Simulation summary

crystal  space group  system  method  volume [Å3/atom]  experiment
InGa2Sb2As  P3m1  at 6 GPa  PET-OMat-S (machine-learned potential)  27.0  -
CoPd  I41/amd  -  r2SCAN meta-GGA  13.2  -
rock-salt scandium monosulfide  -  -  r2SCAN meta-GGA  17.7  volume = 17.23 Å³/atom (diffraction)
PtAl5  P4/mmm  -  EAM (force field)  15.9  -
Li3AlF6  R-3  -  DFT (PBEsol)  9.6  -
α-gallium arsenate  P3121  -  HSE06 hybrid DFT  14.3  volume = 13.61 Å³/atom (173 K, diffraction)
CuCoO3  R-3  -  r2SCAN+U  9.0  -
chalcopyrite In0.5Ga0.5P  -  -  r2SCAN+rVV10  22.6  -
NdMnReO6  P312  -  r2SCAN+U  13.4  -
TaNbN2  P-6m2  +2.4% uniaxial strain along [1-100]  MACE-MPA-0 (machine-learned potential)  11.0  -
Sr5Pb3  I4/mmm  -  r2SCAN meta-GGA  36.6  -
antifluorite potassium telluride  -  -  PBEsol+D3  43.2  volume = 45.15 Å³/atom (diffraction)